Computed values

r²SCAN run on Y2Pd3AuGe4 [P-4m2] finished: ρ = 8.76 g cm⁻³
r2SCAN+rVV10 run on cadmoindite (In2CdS4) finished: V/N = 22.9 A^3/atom [experimental value: volume 22.48 Å³/atom (diffraction)]
r²SCAN run on In4Pd2Rh [I4/mmm, tetragonal] finished: V/N = 19.1 A^3/atom
r²SCAN run on AlInCu2Ni2Zr2 [P-4m2, tetragonal] finished: In 5s electron count per atom (filled states) = 1.2, occupied In 5s band center relative to the Fermi level = -6.65 eV, In 5p electron count per atom (filled states) = 2.7, occupied In 5p band center relative to the Fermi level = -3.05 eV, Al 3p electron count per atom (filled states) = 2.7, occupied Al 3p band center relative to the Fermi level = -3.07 eV
PET-MAD-S 1.6 (machine-learned potential) run on GaIn3Sb3As [Pm, monoclinic] finished: V/N = 33.4 A^3/atom
r2SCAN with HSE06 band edges run on largely disordered HfV/zirconia, with 7 interfacial O atoms per nm² (remark: a learned potential made the glass; doubtful) finished: ΦBp = 4.183 eV
GGA-PBEsol run on rocksalt HfN finished: V/N = 11.3 A^3/atom [experimental value: volume 11.53 Å³/atom (diffraction)]
r2SCAN+rVV10 run on InNaFr2Cl6 [Fm-3m, cubic] finished: main component Vzz of the EFG tensor at Fr = 0.00 ×10²¹ V/m², main component Vzz of the EFG tensor at Na = 0.00 ×10²¹ V/m², main component Vzz of the EFG tensor at In = 0.00 ×10²¹ V/m², main component Vzz of the EFG tensor at Cl = 11.8 ×10²¹ V/m², Cl-site field-gradient asymmetry parameter = 0.00, magnitude of e²qQ/h at the Cl site = 23.3 MHz
Meep, on r2SCAN+rVV10 run on ZnNbTi2 [I4/mmm, tetragonal] finished: contrast for dense lines and spaces on the mask = 94.3 %, best focus (BF) difference between two pitches on the photomask = 9.6 nm
MACE-MPA-0 (machine-learned potential) run on Ga2HfMg [P4/mmm, tetragonal] finished: softest optical mode frequency at q = 0 (negative if unstable) = 109.1 1/cm
r²SCAN run on Sn2InAu [Cmcm, orthorhombic] finished: DOS(EF) = 0.40 per eV per atom
r²SCAN run on V3Mn [Pm-3n] finished: reflection dip wavelength λ_dip = 420 nm, dip reflectivity R_dip = 51 %
GGA-PBEsol run on MgCoHf2 [F-43m, cubic] finished: magnetization M = 0.24 μ_B/atom
GGA-PBEsol run on Fe4CoAl [P4/mmm], neutral Al-on-Fe antisite (14-fold site), 24-atom cell finished: average DOS within approximately ±0.4 eV of the Fermi level = 0.883 states/eV per atom, electron spin polarization in an energy window around EF = -0.69 %, total spin magnetic moment of the cell = 36.21 Bohr magnetons, maximum atom-resolved spin moment = 2.529 Bohr magnetons
r2SCAN+SOC run on C4H4N8 [P2_1/c, monoclinic] finished: VB spin splitting = 0.00 meV, linear-in-k valence-band spin-splitting parameter = 0.00 eV Å, magnitude of the conduction-band spin splitting = 0.00 meV, conduction band spin splitting parameter αc = 0.00 eV Å
GGA-PBEsol run on GaIn2Sc3N6 [P3m1, trigonal], [1-100], [0001] shear strain component = +2.25% finished: energy relative to the unstrained structure = 1.111 meV/atom, τ_shear = 1.121 GPa
PBE0 run on rutile SnO2, C substituting for O (C_O) finished: metastable charge-state transition level (-/0) referenced to the VBM = 2.49 eV
r2SCAN+rVV10 run on SrAg5(10-10) [P6/mmm] deposited on palladium diselenide (001) [Pbca] (remark: this method failed a lab check: work of separation) finished: work of separation per unit area = 1.47 J/m2
r2SCAN+rVV10 run on (C12H14N2)Br2 [P-1, triclinic] finished: V/N = 10.5 A^3/atom [experimental value: volume 11.08 Å³/atom (298 K, diffraction)]
r2SCAN shifted to the HSE06 gap run on Be3Rb2S4 [Ibam, orthorhombic] finished: direct absorption onset at α = 1 μm⁻¹ = 5.21 eV, computed optical absorption onset relative to Eg = 0.86 eV, direct absorption onset at α = 10 μm⁻¹ = 5.80 eV, optical absorption coefficient for vertical transitions at a wavelength of 589 nm = 0.00 per μm, ideal solar cell efficiency for a 0.5 μm thick absorber with direct absorption only = 0.0 %
HSE run on HfRh2Zn [P4/mmm] finished: softest optical mode frequency at q = 0 (negative if unstable) = 127.7 1/cm
r²SCAN run on SnRu5Ta4 [P4/mmm, tetragonal], Mössbauer signal from 99Ru nuclei finished: average isomer shift relative to Ru metal = -0.15 mm/s
r2SCAN+rVV10 run on Ca3SrBr8 [R-3m, rhombohedral] finished: exfoliation energy per unit area = 9.9 meV Å⁻², energy of exfoliation = 53 meV/atom, depth of the monolayer valence band maximum below the vacuum level = 7.98 eV, E_vac − E_CBM (monolayer) = 2.40 eV
r²SCAN run on AlB [R3m, rhombohedral] finished: real relative permittivity (n² − k²) at 633 nm = -31, ε″(633 nm) = 29
r2SCAN+rVV10 run on ScY3K4S8 [R-3m, rhombohedral] finished: in-plane (ab) electron effective mass = 0.69 m_0, me*[001] = 1.1 m_0
r2SCAN+rVV10 run on InCdPSe [R3m, rhombohedral], for T = 300 K finished: intragrain lattice thermal conductivity along a for a grain size of 100 nm = 5.0 W/mK, b-axis κph within one 100 nm crystallite = 5.0 W/mK, intragrain lattice thermal conductivity along c for a grain size of 100 nm = 3.4 W/mK
r2SCAN-L run on SrBa3N4Br2 [P1, triclinic] finished: V/N = 23.9 A^3/atom
SCAN+rVV10 run on SnRa2 [Fm-3m, cubic], (111) face, 9.8 Å slab finished: conduction band minimum below the vacuum level = 2.11 eV
r2SCAN+rVV10 with dielectric-dependent hybrid r2SCAN band edges run on beryllium telluride (110) [F-43m] grown on copper indium diselenide (110) [I-42d] finished: Ev(BeTe) - Ev(CuInSe2) = -0.14 eV
HSE run on beta-Si3N4 [P6_3/m, hexagonal], O–P complex (O_N–P_Si) finished: metastable charge-state transition level (2-/-) referenced to the VBM = 4.25 eV, metastable charge-state transition level (2-/-) under the CBM = 1.52 eV
GGA-PBEsol run on CdZn3Be2Se4Te2 [P1, triclinic] finished: ⟨ε∞⟩ = 7.618, static refractive index n(0) averaged over directions = 2.760
HSE run on NpEu3O7 [P-1, triclinic] finished: computed band gap in one spin channel = 4.04 eV